CaGeO3 (Pnma, Z = 4, diffraction) | measured | unit cell volume 206.4 Å³, or 10.32 Å³ per atom
Mg3Al2Si3O12 (Ia-3d, 160 atoms per cell, 30 K, diffraction) | measured | unit cell volume 1497 Å³, or 9.36 Å³ per atom
BF2 (P21/c, Z = 4, diffraction) | measured | unit cell volume 168.8 Å³, or 14.07 Å³ per atom
Al (Fm-3m, 4 atoms per cell) | measured | unit cell volume 65.55 Å³, or 16.39 Å³ per atom
Fe3N (P6322, 8 atoms per cell, diffraction) | measured | unit cell volume 82.31 Å³, or 10.29 Å³ per atom
ZrInAu2 (Fm-3m, 16 atoms per cell, diffraction) | measured | unit cell volume 304.8 Å³, or 19.05 Å³ per atom
GdMgPt (P-62m, 9 atoms per cell, diffraction) | measured | unit cell volume 192.9 Å³, or 21.44 Å³ per atom
TiO (cubic, Fm-3m, Z = 4, 298 K, quenched from 1000 C, vacancy-containing, X-ray powder diffraction) | measured | unit cell volume 72.86 Å³, or 9.11 Å³ per atom